DD-RSH-CAM gives V_F in CaCuSF (P4/nmm) (remark: further charges may be stable) a (1+/0) CTL above the VBM of 2.65 eV and a (1+/0) CTL below the CBM of 1.17 eV.
r2SCAN+rVV10 gives RbCaTmBr6 (P-31c) (remark: 4f levels left out) an energy above the convex hull of 11 meV/atom and a ρ_calc of 3.88 g cm⁻³.
DFT (r2SCAN) gives Tl3Tm2ScS6 (C2/m) a minimum scandium–sulfur bond distance d_min of 2.62 Å, a minimum thulium–sulfur bond distance d_min of 2.70 Å and a minimum thallium–sulfur bond distance d_min of 3.20 Å.
DFT (r2SCAN) gives YNi3Be2 (P6/mmm) an E_f of -0.45 eV atom⁻¹.
r2SCAN+rVV10 gives GeSi2C2 (R3m) (at the lattice parameters of SnSi2C2) a mean nearest-neighbor separation of 1.927 Å and an avg. 1NN shell distance (Ge site) of 1.986 Å.
r2SCAN+rVV10 predicts that Ba5OS4 (I4) has an elastic modulus c16 of -9.3 GPa.
DFT (r2SCAN) predicts that LaTi2Zn (P4/mmm) (on the lattice of LaSc2Zn) has a mean nearest-neighbor separation of 2.964 Å and an average Ti-site bond length (13 nearest neighbors) of 3.280 Å.
DFT (r2SCAN) gives Cu4ZnGa3 (R-3m) an atomic volume of 13.0 A^3/atom.
DFT (r2SCAN) gives Ti4V2Ga3C3 (C2/c) an average volume of titanium atoms by Bader partitioning of 9.5 Å³, an average volume of vanadium atoms by Bader partitioning of 9.8 Å³, an average volume of gallium atoms by Bader partitioning of 20.3 Å³ and an average volume of carbon atoms by Bader partitioning of 12.1 Å³.
r2SCAN+D3(BJ) predicts that C4Cl6 (R-3m) (at 4.5 GPa) has an electron band mass of 1.87 m_e.
AMSET without the carriers' screening of phonons (r2SCAN's bands fitted to HSE06's, with spin-orbit coupling) gives Cd3Se2S (Cc) a μ_e (AMSET, 600 K) of 127 cm² V⁻¹ s⁻¹, an n-type PF_max at 600 K calculated with AMSET of 3.6 μW/(cm K²), a thermoelectric power from AMSET for 10¹⁹ electrons/cm³ at 600 K of -151 μV/K, a peak dimensionless figure of merit for electron carriers at 600 K with an assumed phonon thermal conductivity κ_ph of 0.18, a μ_e (AMSET, 600 K, second-best axis) of 126 cm² V⁻¹ s⁻¹ and a polar optical phonon scattering rate of electrons in the pure crystal at 600 K of 91.5 per ps.
r2SCAN50 predicts that delafossite CuGaO2 (R-3m) (-0.5% biaxial strain in the (10-10) plane) has a calculated minimum direct band gap of 7.760 eV. As measured, unstrained CuGaO2 (Pna21) has a band gap of 1.47 eV (powder, diffuse reflectance absorption edge).
hybrid DFT (HSE06) predicts that NaNiTc2O8 (C2/m) has a calculated energy gap for one spin direction of 4.05 eV.
DSH predicts that MgSiO3 post-perovskite has a calculated maximum gap around the Fermi energy of 8.476 eV and a calculated energy gap between occupied and unoccupied states of 8.476 eV. When MgSiO3 (enstatite, Pbca) is measured, the band gap is 8.8 eV (300 K, normal-incidence specular reflectance).
DFT (r2SCAN) predicts that theta-Al2O3 has an elastic modulus c46 of 22.7 GPa.
DFT (r2SCAN) gives TiCoGe (P-62m) a DOS(E_F) of 0.29 per eV per atom.
r2SCAN+rVV10 gives PtGeF6 (C2/m) a bulk-to-shear modulus ratio of 2.27, a longitudinal elastic wave velocity (v_l) of 3.22 km s⁻¹, a transverse elastic wave velocity v_t of 1.70 km s⁻¹, a mean sound speed of 1.90 km s⁻¹, a Debye temp. of 242 K and a minimum phonon thermal conductivity of 0.67 W/(m K).
r2SCAN+SOC gives BaAl2As2 (P2_1/c) (remark: The undoped crystal's own electrons and holes change the coefficient by 10 μV/K or more up to 10¹⁸ per cm³ at 900 K, and the second set's often at heavier doping and lower temperature too. Those values hang on the gap, and on giving electrons and holes the same relaxation time. r2SCAN usually makes a gap too narrow. HSE06 gives these bands a gap of 1.51 eV) a σ/τ at zero doping and T = 600 K of 3.7e-05 ×10¹⁸ per Ω m s and a σ/τ at zero doping and T = 900 K of 0.0041 ×10¹⁸ per Ω m s.
DFT (r2SCAN) predicts that ScV2 (I4/mmm) (remark: With all its spins parallel, the crystal lies 34 meV per spin above this order in r2SCAN, which is far less than in the model. So its spins don't follow the model, and none of these values can be relied on) has a Curie–Weiss θ of -1760 K.
DFT (r2SCAN) gives Ti5Re24 (I-43m) an imaginary part of the interband dielectric function at 3 eV of 27 and an imaginary part of the interband dielectric function at 5 eV of 18.
DFT-PBEsol predicts that CsIO3 (R3m) (-2.4% biaxial strain in the (0001) plane, other dimensions held) (remark: doubtful: two programs disagree under PBEsol) has a directionally averaged hole effective mass (harmonic mean) of 0.573 m_e.
DFT (r2SCAN) gives inverse spinel MgGa2O4 (Imma) a hole effective mass along the a axis of 0.76 m_e, a c-axis hole effective mass of 3.9 m_e and an effective mass of holes in the b direction of 16 m_e.
DFT (r2SCAN) gives Pd7B3 (P63mc) a compression modulus of 188 GPa.
DFT (r2SCAN) gives TmOsB4 (Pbam) an avg. Im ε_inter for λ from 800 to 2500 nm of 20.